Calculated properties

tetragonal molybdenum copper silicide MoCuSi₂ (P4/nmm, #129) / r2SCAN meta-GGA / magnetization M 0.00 μ_B/atom
rhombohedral Zn₃TeO₆ (R3̄, #148) / HSE06 hybrid DFT / magnetization M 0.00 μ_B/atom
ZrTi5Pd6 (Cmmm) / r2SCAN meta-GGA / magnetization M 0.02 μ_B/atom
CrOCl, 2D form, uniaxial strain of +0.5% in the sheet plane, transverse to the shortest primitive vector / r2SCAN meta-GGA / magnetization M 1.00 μ_B/atom
orthorhombic calcium aluminum silicide Ca₃Al₂Si₂ (Immm, #71) / r2SCAN meta-GGA / magnetization M 0.00 μ_B/atom
triclinic nickel oxide Ni₅O₈ (P1̄, #2) / r2SCAN+U (remark: the magnetic order is undecided) / magnetization M 0.31 μ_B/atom
orthorhombic WMnO₃F₂ (Cmcm, #63) / r2SCAN+U / magnetization M 0.00 μ_B/atom
trigonal hafnium tantalum molybdenum oxide HfTaMoO₆ (P3̄1c, #163) / r2SCAN+U+rVV10 / magnetization M 0.00 μ_B/atom
tetragonal FeK₂GeTe₄ (I4̄2m, #121) / r2SCAN+rVV10 / magnetization M 0.50 μ_B/atom
rhombohedral cadmium aluminum oxide CdAl₁₀O₁₆ (R3m, #160) / r2SCAN meta-GGA / magnetization M 0.00 μ_B/atom
rhombohedral Ge₂VSe₄ (R3̄m, #166) / r2SCAN+rVV10 / magnetization M 0.00 μ_B/atom
orthorhombic Nb-Mn-Ru compound Nb₅MnRu₆ (Immm, #71) / r2SCAN meta-GGA / magnetization M 0.00 μ_B/atom
tetragonal europium carbide EuC₂ (I4/mmm, #139), ε_biax = +3% in the (001) plane / r2SCAN meta-GGA / magnetization M 2.29 μ_B/atom; vs experimental value: unstrained EuC2 (C2/c): saturation moment per atom 2.233 μB (ceramic, 2.5 K, vibrating sample magnetometry up to 14 T)
orthorhombic lanthanum cobalt gallium nitride LaCo₂GaN (Cmcm, #63) / r2SCAN meta-GGA / magnetization M 0.00 μ_B/atom
tetragonal Fe-Co-Ni compound Fe₃Co₃Ni (I4mm, #107), ε_biax = +2.4% in the (110) plane / r2SCAN meta-GGA / magnetization M 2.07 μ_B/atom
orthorhombic Co-Pt compound Co₂Pt₇ (Fmmm, #69) / r2SCAN meta-GGA / magnetization M 0.72 μ_B/atom
tetragonal Cs-Au-Sn compound Cs₅AuSn₄ (I4̄, #82) / r2SCAN meta-GGA / magnetization M 0.00 μ_B/atom
tetragonal Fe₂Sr₃O₄F₂ (I4/mmm, #139) / HSEsol / magnetization M 0.73 μ_B/atom
monoclinic cerium neptunium zirconium nitride Ce₂NpZrN₄ (P2/m, #10) / r2SCAN meta-GGA / magnetization M 0.00 μ_B/atom
TiMn6Al5 (Immm) / r2SCAN meta-GGA / magnetization M 1.52 μ_B/atom
rhombohedral Co-Cu compound Co₅Cu₃ (R3̄m, #166) / r2SCAN meta-GGA / magnetization M 1.13 μ_B/atom
monoclinic CrTlGeS₃ (P2₁/m, #11) / r2SCAN meta-GGA / magnetization M 0.50 μ_B/atom
tetragonal calcium cobalt nitride CaCoN (P4₂/mmc, #131) / r2SCAN meta-GGA / magnetization M 0.00 μ_B/atom
SrZrO3 (Pnma) / r2SCAN meta-GGA / magnetization M 0.00 μ_B/atom